Computed values

Crystal; Symmetry; Case; lab value; Theory; Remark; Top optical phonon [cm-1]
NaAgAl2S4; I-4; +2% biaxial strain parallel to (001), zero out-of-plane strain; -; PBEsol; without LO-TO splitting; 420
Ca(H2SO4)2(HSO4)2; P-1; -; -; r2SCAN+rVV10; without LO-TO splitting; 3227
Ba2RuRhSn2; P-4m2; -; -; r²SCAN; without LO-TO splitting; 205
AuCu; Pm-3m; -; -; EAM (force field); without LO-TO splitting; 179
IrRh2Al4; Cmmm; -; -; PBEsol; without LO-TO splitting; 377
K2PtC2; P-3m1; -; highest zone-centre phonon 1840 cm⁻¹ (powder, Raman); r²SCAN; without LO-TO splitting; 1852
MnNb3S6; P6322; -; -; r²SCAN; without LO-TO splitting; 409
L12 PtCo3; -; lattice parameters set to PtCu3 values; -; EAM (force field); without LO-TO splitting; 281
Cs2RuCl6; Fm-3m; -; -; r2SCAN+rVV10; without LO-TO splitting; 326
Cs2TeBr4I2; I4/mmm; -; -; MACE-MPA-0 (machine-learned potential); without LO-TO splitting; 175
Ni3S; Cmcm; -; -; HSE06; without LO-TO splitting; 433
W4B3; C2/m; -; -; PBEsol; without LO-TO splitting; 773
Ba2CuAuO4; P4/mmm; ε_biax = -2% in the (100) plane; -; r²SCAN; without LO-TO splitting; 620
HgCd3S3Se; R3m; -; -; B3LYP; without LO-TO splitting; 281
BAlAs2; Pmm2; ε_biax = -1.5% in the (001) plane; -; PET-OMat-S+D3(BJ) (machine-learned potential); without LO-TO splitting; 639
Hg3ZnTe4; Amm2; -; -; PET-MAD-S 1.6 (machine-learned potential); without LO-TO splitting; 163
Nb2Ni; I4/mcm; -; -; PBEsol; without LO-TO splitting; 318
Nd4O4Se3; Amm2; -; -; r²SCAN; without LO-TO splitting; 504
Mg2Au3Ag4; C2/m; -; -; EAM (force field); without LO-TO splitting; 299
Ca2MgN2; C2/m; ε_biax = -1% in the (001) plane; -; MACE-MPA-0 (machine-learned potential); without LO-TO splitting; 526
Cs3SeO4H; P-43m; -; -; r2SCAN+D4; without LO-TO splitting; 844
BaMnAsF; P4/nmm; -; -; r²SCAN; without LO-TO splitting; 273
Sn5GeSi4C2; Cm; ε_biax = -1% in the (001) plane; -; PET-MAD-S 1.6 (machine-learned potential); without LO-TO splitting; 799
γ-InSe; R3m; +2.25% shear strain between [1-100] and [11-20]; unstrained InSe (gamma (layered), R3m): highest zone-centre phonon 227 cm⁻¹ (Raman); vdW-DF2; without LO-TO splitting; 195
Al2Se3; Cc; -; -; r2SCAN+rVV10; without LO-TO splitting; 423
Cs2CAs2; I4/mmm; -; -; PBEsol; without LO-TO splitting; 1087
Rb2TeI6; Fm-3m; -; -; r²SCAN; without LO-TO splitting; 159
InGaS3; P21/m; -; -; rVV10; without LO-TO splitting; 364
GeSb2Te4; R3m; sheared by +2.25% between the [1-100] and [0001] axes; GeSb2Te4 (alloy, R-3m): highest zone-centre phonon 172.5 cm⁻¹ (film, Raman scattering at 633 nm); rVV10; without LO-TO splitting; 171
LaRuF6; Fm-3m; -; -; r²SCAN; "has imaginary modes; without LO-TO splitting"; 622
In5P3As2; C2; -; -; MACE-MPA-0 (machine-learned potential); without LO-TO splitting; 314
γ′-TaCo3; -; +1.5% biaxial strain parallel to (001), zero out-of-plane strain; -; r²SCAN; without LO-TO splitting; 262